Simulation summary

compound & symmetry & expt. & theory & remark & result \\
\hline
CsEuI3 & P4/mbm & - & hybrid DFT (HSE06) & - & calculated smallest direct gap 3.50 eV; calculated energy gap including spin-orbit interaction 3.16 eV \\
IrTe$_6$Br$_3$ & R$\bar{3}$c, rhombohedral & - & hybrid DFT (HSE06) & - & calculated smallest direct gap 1.81 eV; calculated energy gap including spin-orbit interaction 1.31 eV; calculated min. direct gap (incl. SOC) 1.60 eV \\
rutile-type NiF$_2$ & - & band gap 9.0 eV & hybrid DFT (HSE06) & - & calculated smallest direct gap 5.98 eV \\
Co(OH)Cl & P6$_3$mc, hexagonal & - & hybrid DFT (HSE06) & - & calculated smallest direct gap 4.56 eV \\
K$_2$Np(BO$_3$)$_2$ & R$\bar{3}$m, rhombohedral & - & hybrid DFT (HSE06) & - & calculated smallest direct gap 3.73 eV \\
CuCd$_2$GaSe$_4$ & I$\bar{4}$2m, tetragonal & - & hybrid DFT (HSE06) & - & calculated smallest direct gap 1.37 eV; calculated energy gap including spin-orbit interaction 1.34 eV \\
SrSnWO$_6$ & P$\bar{3}$1c, trigonal & - & hybrid DFT (HSE06) & - & calculated smallest direct gap 4.18 eV; calculated energy gap including spin-orbit interaction 4.07 eV; calculated min. direct gap (incl. SOC) 4.15 eV \\
ordered Mg$_{0.25}$Cd$_{0.25}$Zn$_{0.5}$Te & I$\bar{4}$2m, tetragonal & - & r²SCAN+rVV10 & - & calculated smallest direct gap 1.82 eV \\
SrGa$_2$Se$_4$ & Cccm, orthorhombic & - & GW (G0W0 from r²SCAN) & - & calculated smallest direct gap 3.44 eV; QP weight at the VBM 0.78; Z(CBM) 0.80; calculated energy gap including spin-orbit interaction 3.31 eV; calculated min. direct gap (incl. SOC) 3.42 eV \\
Tl$_2$BaP$_4$O$_{12}$ & I$\bar{4}$, tetragonal & - & hybrid DFT (HSE06) & - & calculated smallest direct gap 5.97 eV; calculated energy gap including spin-orbit interaction 5.26 eV; calculated min. direct gap (incl. SOC) 5.59 eV \\
MgAl$_2$GeN$_4$ & Cmmm, orthorhombic & - & HSEsol & - & calculated smallest direct gap 4.78 eV; calculated energy gap including spin-orbit interaction 4.41 eV; mass per unit volume 4.99 g cm⁻³; formation energy with respect to competing phases 198 meV per atom \\
LiFeP$_2$O$_7$ & P2$_1$, monoclinic & optical gap 2.58 eV (single crystal, absorption edge in optical transmission) & r²SCAN+U & - & calculated smallest direct gap 3.00 eV \\
Li$_4$Ag$_2$PoTe$_2$ & P$\bar{3}$m1, trigonal & - & r²SCAN+D4 & - & calculated smallest direct gap 1.48 eV \\
C$_6$H$_{10}$O$_2$S & Pnma, orthorhombic & - & hybrid DFT (HSE06) & - & calculated smallest direct gap 5.88 eV; calculated energy gap including spin-orbit interaction 5.85 eV \\
CaMnInCl$_5$ & C2/c, monoclinic & - & hybrid DFT (HSE06) & - & calculated smallest direct gap 4.49 eV \\
DyAlO$_3$ perovskite & - & - & hybrid DFT (HSE06) & 4f levels left out & calculated smallest direct gap 7.46 eV \\